r2SCAN+rVV10 gives BiAsTeSe2 (space group R3m) (at 300 K) a 50% thermal conductivity accumulation frequency at 100 nm grain size of 37 1/cm and a 90% thermal conductivity accumulation frequency at 100 nm grain size of 113 1/cm. vdW-DF2 gives CaMg2Au2 intermetallic (space group I4/mmm) a ΔHf of -0.74 eV/atom. r2SCAN+rVV10 predicts that Th3As4 (space group I-43d) has an average net Bader charge per Th atom of 1.95 e and an average net Bader charge per As atom of -1.46 e. r²SCAN gives Sc6TaO12 (scandium tantalum oxide) (space group R-3) a phonon contribution to the Helmholtz free energy (T = 50 K) of 64 meV per atom, a phonon contribution to the Helmholtz free energy (T = 100 K) of 62 meV per atom, a phonon contribution to the Helmholtz free energy (T = 200 K) of 54 meV per atom, a phonon contribution to the Helmholtz free energy (T = 298 K) of 38 meV per atom, a phonon contribution to the Helmholtz free energy (T = 600 K) of -47 meV per atom and a phonon contribution to the Helmholtz free energy (T = 1000 K) of -216 meV per atom. r2SCAN+rVV10 shifted to the HSE06 gap gives RbPaCl5 (rubidium protactinium chloride) (space group C2/c) a static refractive index n(0) of 1.69, an optical dielectric constant of 2.84, an index of refraction at 589 nm of 1.71, a Δn(λ → ∞) of 0.054, a birefringence Δn at 589 nm of 0.058 and an Abbe number of 44. r2SCAN+rVV10 gives the tetragonal Sn(100)/cubic CaF2(111) interface (remark: this method failed a lab check: work of separation) a work of separation of 0.29 J/m². SCAN predicts that Cs2SO4 (space group Pnma) has a volume per atom of 20.0 A^3/atom. Measurements on it find a volume of 20.00 Å³/atom (diffraction). r2SCAN+rVV10 with HSE06 band edges gives rhombohedral BaTiF6(11-20) with a hexagonal BeO(11-20) overlayer a band offset VBM(BeO) − VBM(BaTiF6) of 2.85 eV and a band offset CBM(BeO) − CBM(BaTiF6) of 5.81 eV. r²SCAN predicts that Ti2RhPt5 intermetallic (space group Pbam) has an average net Bader charge per Ti atom of 1.68 e, an average net Bader charge per Rh atom of -0.28 e and an average net Bader charge per Pt atom of -0.62 e. r²SCAN gives Sc2Mn3Si (scandium manganese silicide) (space group C2) a Sc 3d projected DOS at the Fermi level (states/eV per Sc atom) of 0.74, a Mn 3d projected DOS at the Fermi level (states/eV per Mn atom) of 0.71 and a Si 3p projected DOS at the Fermi level (states/eV per Si atom) of 0.19. r²SCAN gives the (10-10) surface plane of La3AgSiS7 (space group P6_3) (outermost layer S, subsurface S and La) a surface energy of 0.63 J/m². HSE gives a statistically disordered mixed crystal of Y0.625La0.375VO4 (space group I4_1/amd) a bandgap calculated with spin–orbit coupling (SOC) of 4.51 eV and a calculated bandgap bowing coefficient b of 0.11 eV. HSE06+SOC gives holes in ordered Ba0.875Sr0.125TiO3 (space group I4mm) a Seebeck coefficient at 900 K and a carrier concentration of 1e+18 cm⁻³ of 748 μV K⁻¹, a Seebeck coefficient at 900 K and a carrier concentration of 1e+19 cm⁻³ of 550 μV K⁻¹, a Seebeck coefficient at 900 K and a carrier concentration of 1e+20 cm⁻³ of 352 μV K⁻¹ and a Seebeck coefficient at 900 K and a carrier concentration of 1e+21 cm⁻³ of 159 μV K⁻¹. r²SCAN predicts that CaSc2ZrO6 (calcium scandium zirconium oxide) (space group R3) (+1.2% shear strain between [11-20] and [0001]) has a lowest zone-centre optic mode frequency (negative when imaginary) of 175.8 1/cm, an orientationally averaged electronic relative permittivity εr,∞ of 4.173 and a direction-averaged n(0) of 2.043. r²SCAN gives X1-Ho2SiO5 a Ho rms displacement from equilibrium along a, ⟨u_a²⟩^(1/2), at 298 K of 0.066 Å, an rms displacement of Ho along the b axis at 298 K of 0.064 Å, an rms thermal displacement of Ho atoms parallel to c at 298 K of 0.064 Å, a Si rms displacement from equilibrium along a, ⟨u_a²⟩^(1/2), at 298 K of 0.060 Å, an rms displacement of Si along the b axis at 298 K of 0.060 Å and an rms thermal displacement of Si atoms parallel to c at 298 K of 0.062 Å. r²SCAN gives Sc_Pt at the PtSi(001)/Si(001) interface (0.84×10¹⁴ per cm²) (remark: another sort of site lies lower; the Fermi level reaches a band edge; an idealized interface; this method failed its lab check) an electron SBH of 0.74 eV and a barrier height for hole injection from the contact of 0.04 eV. r²SCAN gives RbPbMoO5 (space group C2/c) a volume-normalized absorption cross section of a small nanosphere in water (400–700 nm) of 4.1 μm²/μm³ and a volume-normalized absorption cross section of a small nanosphere in water (700–1350 nm) of 18 μm²/μm³. r²SCAN predicts that ordered SrTa0.5Nb0.5F7 (space group Pm) has a calculated direct gap Eg,dir of 5.473 eV. r²SCAN predicts that PdPu2N2 (palladium plutonium nitride) (space group I4/mmm) has a N(EF) with SOC of 0.26 per eV per atom. HSE gives RuSi (ruthenium silicide) (space group Pnma) a calculated band gap of 0.00 eV. Measurements on RuSi (P213) find a band gap of 0.26 eV (electrical transport). r²SCAN predicts that Sc4Rh2PdIn intermetallic (space group R-3m) has a Sc 3d electron count per atom (filled states) of 1.8, an occupied Sc 3d band centre relative to EF of -2.31 eV, a Rh 4d electron count per atom (filled states) of 8.4, an occupied Rh 4d band centre relative to EF of -2.59 eV, a Pd 4d electron count per atom (filled states) of 9.3 and an occupied Pd 4d band centre relative to EF of -3.86 eV. r2SCAN+rVV10 gives TlTeF5 (space group Pnma) a shear modulus of 10 GPa and a Young's modulus of 27 GPa. r²SCAN gives Zr2Si (zirconium silicide) (space group Pnma) (+2.4% biaxial strain in the (001) plane) a longest Zr–X distance (X = first-shell neighbor) of 3.297 Å and a lattice strain perpendicular to the (001) planes of -1.727 %. r²SCAN gives Zn2VN3 (zinc vanadium nitride) (space group Cmc2_1) a static dielectric constant of 16.2. r²SCAN gives ordered Mg0.2Zn0.8Se0.6Te0.4 (space group Cm) (+2% biaxial strain in the (001) plane, other dimensions held) (remark: without LO-TO splitting) a highest Γ-point phonon frequency of 277 1/cm. r²SCAN gives neutral cobalt on the ruthenium site (Co_Ru) (site 2 of 3) in Sc6Ru5Co intermetallic (space group Immm) (24-atom cell) a DOS near EF (about ±0.4 eV) of 0.750 states/eV per atom. r2SCAN+SOC gives holes in ordered Mg0.5Zn0.5S (space group P-4m2) a Seebeck coefficient at 900 K and a carrier concentration of 1e+18 cm⁻³ of 792 μV K⁻¹, a Seebeck coefficient at 900 K and a carrier concentration of 1e+19 cm⁻³ of 594 μV K⁻¹, a Seebeck coefficient at 900 K and a carrier concentration of 1e+20 cm⁻³ of 397 μV K⁻¹ and a Seebeck coefficient at 900 K and a carrier concentration of 1e+21 cm⁻³ of 206 μV K⁻¹. r2SCAN+rVV10 gives Sr4CaS5 (space group I4/mmm) an rms thermal displacement of Sr atoms parallel to c at 298 K of 0.089 Å, a r.m.s. amplitude of thermal vibration of Sr transverse to the c-axis at T = 298 K of 0.086 Å, an rms thermal displacement of Ca atoms parallel to c at 298 K of 0.090 Å, a r.m.s. amplitude of thermal vibration of Ca transverse to the c-axis at T = 298 K of 0.105 Å, an rms thermal displacement of S atoms parallel to c at 298 K of 0.090 Å and a r.m.s. amplitude of thermal vibration of S transverse to the c-axis at T = 298 K of 0.091 Å. r²SCAN predicts that Y2Pd9Sb3 (yttrium palladium antimonide) (space group C2/c) has an average Bader volume per Y atom of 15.2 Å^3, an average Bader volume per Pd atom of 18.7 Å^3 and an average Bader volume per Sb atom of 18.8 Å^3. r²SCAN predicts that LaNiCuP2 (lanthanum nickel copper phosphide) (space group I-4m2) has a dNN(Cu–P) of 2.29 Å, a dNN(Ni–P) of 2.29 Å and a dNN(La–P) of 3.14 Å. r²SCAN predicts that ScCuAu4Al2 (space group R-3m) has a Sc 3d projected DOS at the Fermi level (states/eV per Sc atom) of 0.94, a Cu 3d projected DOS at the Fermi level (states/eV per Cu atom) of 0.12, an Au 5d projected DOS at the Fermi level (states/eV per Au atom) of 0.089 and an Al 3p projected DOS at the Fermi level (states/eV per Al atom) of 0.39. r²SCAN gives CuAlTeSe (space group Cc) an energy spacing of the two uppermost valence bands of 0.09 eV.